First-principles data

compound; symmetry; functional; remark; result; expt.
RbNbB2O6; Pmn2_1, no. 31; r2SCAN meta-GGA; -; calculated min. direct gap 4.00 eV; -
lithium tantalum iron germanide (LiTaFeGe); F-43m, no. 216; HSE06 hybrid DFT; -; "calculated min. direct gap 2.28 eV; bandgap calculated with spin–orbit coupling (SOC) 1.57 eV; calculated minimum vertical band gap in the presence of SOC 2.18 eV"; -
aluminum vanadium fluoride (AlV2F9); P-3m1, no. 164; r2SCAN+U; -; calculated min. direct gap 1.86 eV; -
strontium titanium oxide (Sr3Ti5O12); C2/c, no. 15; HSE06 hybrid DFT; -; calculated min. direct gap 2.41 eV; -
GdDyCu2O2Se2; P4mm; HSE06 hybrid DFT; 4f levels left out; calculated min. direct gap 2.41 eV; -
Ra2Cu2PuS5; C2/m; HSE06 hybrid DFT; -; calculated min. direct gap 1.05 eV; -
copper titanium sulfide (Cu4Ti7S16); R3m, no. 160; HSE06 hybrid DFT; -; "calculated min. direct gap 0.50 eV; bandgap calculated with spin–orbit coupling (SOC) 0.39 eV; calculated minimum vertical band gap in the presence of SOC 0.48 eV"; -
Cs2NbOF5; I4mm; HSE06 hybrid DFT; -; "calculated min. direct gap 6.39 eV; bandgap calculated with spin–orbit coupling (SOC) 6.39 eV"; -
K2TiSi6O15; Cc; HSE06 hybrid DFT; -; "calculated min. direct gap 5.48 eV; bandgap calculated with spin–orbit coupling (SOC) 5.48 eV"; -
gallium ferrite; Cm, no. 8; r2SCAN+U; -; calculated min. direct gap 2.23 eV; FeGaO3 (rhombohedral, R3c): band gap = 2.26 eV (film, nanostructure, UV-vis absorption)
Cd4As2Br3; Pa-3, no. 205; r2SCAN meta-GGA; -; calculated min. direct gap 1.46 eV; -
SrCu2GeSe4; Ama2; HSE06 hybrid DFT; -; "calculated min. direct gap 1.95 eV; bandgap calculated with spin–orbit coupling (SOC) 1.81 eV; crystal density 5.18 g/cm^3; formation energy ΔEcp relative to the most competing phases -12 meV per atom"; density = 5.279 g/cm³ (orthorhombic, single crystal, from X-ray cell)
SnGeS3; P2_1/c, no. 14; r2SCAN meta-GGA; -; calculated min. direct gap 1.97 eV; band gap = 2.23 eV
sodium barium copper sulfide (NaBa2Cu3S5); C2/m, no. 12; r2SCANh; -; calculated min. direct gap 1.81 eV; -
CuMnAu2O6; C2/c; HSE06 hybrid DFT; -; "calculated min. direct gap 1.10 eV; bandgap calculated with spin–orbit coupling (SOC) 1.04 eV"; -
Ba3CeMnS6; R-3c; r2SCAN+rVV10; -; calculated min. direct gap 0.11 eV; -
Cs8Zr4Ti6Ge6O35Te; P1, no. 1; HSE06 hybrid DFT; -; calculated min. direct gap 3.41 eV; -
MgAlVO4; Cmcm; HSE06 hybrid DFT; -; calculated min. direct gap 3.45 eV; -
sodium aluminum tungsten oxide (NaAl2WO6); C2/c, no. 15; HSE06 hybrid DFT; -; calculated min. direct gap 2.54 eV; -
RbPdI2Br6; P1, no. 1; r2SCAN+rVV10; -; "calculated min. direct gap 0.54 eV; bandgap calculated with spin–orbit coupling (SOC) 0.32 eV"; -
indium aluminum antimonide (In3AlSb4); P-43m, no. 215; HSE06 hybrid DFT; -; calculated min. direct gap 0.84 eV; -
strontium lanthanum aluminate; P2_12_12_1, no. 19; HSE06 hybrid DFT; -; "calculated min. direct gap 5.92 eV; bandgap calculated with spin–orbit coupling (SOC) 5.92 eV; crystal density 5.26 g/cm^3; formation energy ΔEcp relative to the most competing phases 25 meV per atom"; SrLaAlO4 (tetragonal, I4/mmm): density = 5.93 g/cm³
potassium calcium zirconium selenide (K2CaZrSe4); P2/m, no. 10; r2SCAN+rVV10; -; calculated min. direct gap 1.04 eV; -